DFT results

We ran r2SCAN on AgCr$_{2}$S$_{4}$ (C2/m, no. 12) (remark: elastically unstable) and found that its elastic constant (C46) is -10.3 GPa.
We ran r2SCAN on Pr2Ni2Cd (P4/mbm) and found that its colour CIELAB (L*) is 83, its colour CIELAB (a*) is -1, its colour CIELAB (b*) is 2 and its colour CIELAB (C*) is 3.
We ran r2SCAN+SOC on electrons in the conduction band of SiS$_{2}$ (silicon(IV) sulfide) (P2$_{1}$/c, no. 14) and found that its highest power factor over relaxation time (with a coefficient of at least 100 microvolt per K, 300 K) is 4.1 ×10¹⁰ W/(m K² s).
We ran r2SCAN+rVV10 on BaPtBi (Imma, no. 74) and found that its field gradient Vzz (Ba) is -8.96 ×10²¹ V/m², its field gradient's asymmetry (Ba) is 0.49, its quadrupole coupling size (Ba) is 51.1 MHz, its highest NQR line (Ba) is 26.6 MHz, its field gradient Vzz (Bi) is -57.0 ×10²¹ V/m² and its field gradient's asymmetry (Bi) is 0.19.
We ran r2SCAN on VFeRh$_{2}$ (P4/mmm, no. 123) and found that its magnetisation is 0.52 T and its spin polarisation at Fermi level is -57 %.
We ran r2SCAN on La$_{2}$Ni$_{3}$RhGa$_{4}$ (P$\bar{4}$m2, no. 115) and found that its interband ε2 (0.5 eV) is 84, its interband ε2 (0.75 eV) is 60, its interband ε2 (1 eV) is 43, its interband ε2 (1.25 eV) is 24, its interband ε2 (1.5 eV) is 17 and its interband ε2 (2 eV) is 20.
When rhombohedral K₃La₃CeSe₈ (#166) is calculated with r2SCAN+rVV10, the mean Bader charge (K) is 0.81 e, the mean Bader charge (La) is 1.86 e, the mean Bader charge (Ce) is 1.86 e and the mean Bader charge (Se) is -1.23 e.
We ran PBEsol on LiAuAs$_{2}$ (C2/m, no. 12) and found that its bulk modulus is 34 GPa.
We ran r2SCAN on Sc$_{2}$CuZn$_{3}$ (R$\bar{3}$m, no. 166) and found that its resistivity from phonons at 300 K (in the basal plane) is 26.06 μΩ cm, its resistivity from phonons at 300 K (along c) is 26.76 μΩ cm, its electron-phonon coupling constant λ is 0.379 and its electrons' mean free path at 300 K is 5.435 nm.
We ran r2SCAN on Sc2ZrSe4 (C2/m) and found that its mean Bader charge (Sc) is 1.69 e, its mean Bader charge (Zr) is 1.67 e and its mean Bader charge (Se) is -1.26 e.
We ran r2SCAN+rVV10 with HSE06 band edges on a mercury-on-cadmium antisite (Hg$_{Cd}$) in ordered Mg$_{0.25}$Hg$_{0.25}$Cd$_{0.5}$Se (I$\bar{4}$2m, no. 121) (growth conditions most conducive to defect formation) and found that its formation energy with Fermi level at valence band top (charge +2) is 0.60 eV, its formation energy with Fermi level at valence band top (charge +1) is 0.42 eV and its formation energy with Fermi level at valence band top (charge 0) is 0.08 eV.
As measured, ScVO4 (I41/amd) at ambient pressure has a volume of 11.72 Å³/atom (diffraction). We ran MACE-MPA-0 (machine-learned potential) on zircon-type ScVO4 (I41/amd) (at 4 GPa) and found that its volume is 11.9 Å³/atom.
Experimentally, NH4CdCl3 (Pnma) has a refractive index of 1.714 (powder, at 589 nm, middle principal value, grain immersion in white light). We ran HSE06 on NH4CdCl3 (Pnma) and found that its electronic permittivity is 2.97, its refractive index is 1.72, its birefringence is 0.036, its reflectance below the gap is 0.071 and its electronic polarisability is 12.4 Å³ per formula unit.
We ran r2SCAN on amorphous Ge0.9Be0.1O1.9 on 4H-SiC (remark: a learned potential made the glass) and found that its insulator density is 3.449 g/cm³ and its insulator's optical permittivity is 2.503.
When FeNi$_{4}$Cu$_{3}$ (P4/mmm, no. 123) is calculated with PBEsol, the net moment is 0.47 μB/atom.
When Ti$_{15}$VO$_{24}$ (P1, no. 1) is calculated with r2SCAN, the bulk modulus is 230 GPa.
We ran r2SCAN on Ca$_{3}$(PO$_{4}$)$_{2}$ (tricalcium orthophosphate) (R$\bar{3}$, no. 148) and found that its electronic permittivity by r2SCAN is 3.03.
We ran r2SCAN on Zn$_{2}$GeSe$_{4}$ (I$\bar{4}$, no. 82) and found that its band centre from the valence band top (filled shells, Se 4p) is -2.43 eV.
When Sc$_{3}$S$_{4}$ (I4/mmm, no. 139) is calculated with r2SCAN with the coupling to phonons, the Sommerfeld coefficient γ in r2SCAN, with any correction for spin-orbit coupling is 5.45 mJ/(mol K²).
We ran r2SCAN+rVV10 on C12H10Cl2CuN2O5 (P-1) and found that its electron mass (along b) is 24 m_e.
When HgTe$_{2}$O$_{5}$ (Pbcn, no. 60) is calculated with r2SCAN, the density is 6.36 g/cm³, the energy above competing phases is 50 meV/atom and the cohesive energy is 3.27 eV/atom.
When Zn3Mn2Ta4O16 (P1) is calculated with r2SCAN+U, the mean Bader basin volume (Zn) is 9.6 Å³, the mean Bader basin volume (Mn) is 8.2 Å³, the mean Bader basin volume (Ta) is 9.2 Å³ and the mean Bader basin volume (O) is 12.9 Å³.
We ran r2SCAN on orthorhombic ruthenium diboride (at a temperature of 300 K) and found that its frequency below which heat is carried (50%) is 132 cm-1 and its frequency below which heat is carried (90%) is 216 cm-1.
When ordered Ga$_{0.25}$Al$_{0.75}$As$_{0.75}$Sb$_{0.25}$(11$\bar{2}$0) surface (P3m1, no. 156) (8.2 Å thick film) is calculated with HSE06, the surface ionization energy is 5.60 eV.
When Ca$_{2}$Pd$_{4}$CuAs$_{3}$ (P$\bar{4}$m2, no. 115) is calculated with r2SCAN, the nearest neighbours (Pd–As) is 2.41 Å, the nearest neighbours (Pd–Cu) is 2.49 Å and the nearest neighbours (Ca–As) is 3.24 Å.
We ran r2SCAN on the 193Ir Mössbauer spectrum of LaRhIr (Imma, no. 74) and found that its isomer shift against Ir metal (Ir) is 1.30 mm/s.
When C$_{11}$H$_{11}$ClN$_{4}$O$_{2}$ (Cc, no. 9) is calculated with r2SCAN, the r2SCAN gap without the coupling is 3.31 eV.
When VRh$_{5}$ (Cmmm, no. 65) is calculated with rev-vdW-DF2, the theoretical band gap is 0.00 eV.
When ZnBeSe$_{2}$ (Pmn2$_{1}$, no. 31) is calculated with r2SCAN, the elastic constant (C11) is 124 GPa, the elastic constant (C12) is 50.1 GPa, the elastic constant (C13) is 32.5 GPa, the elastic constant (C22) is 134 GPa, the elastic constant (C23) is 36.2 GPa and the elastic constant (C33) is 145 GPa.
When CdSiP$_{2}$ (cadmium silicon diphosphide) (I$\bar{4}$2d, no. 122) is calculated with r2SCAN shifted to the HSE06 gap, the theoretical onset above band gap is 0.69 eV, the onset of direct absorption at 10 per μm is 3.17 eV, the direct absorption at 589 nm is 0.00 per μm and the efficiency of an ideal solar cell 0.5 μm thick by direct absorption is 6.4 %.
We ran r2SCAN+U on MnSe$_{2}$O$_{5}$ (C2/c, no. 15) and found that its bulk modulus is 44 GPa.
When ordered AgGaS$_{1.5}$Te$_{0.5}$ (C2, no. 5) ((010) biaxial strain, ε$_{∥}$ = +1.5%, ε$_{⊥}$ = 0) is calculated with HSE06, the lowest optical phonon at the zone centre (negative if imaginary) is 35.84 cm⁻¹.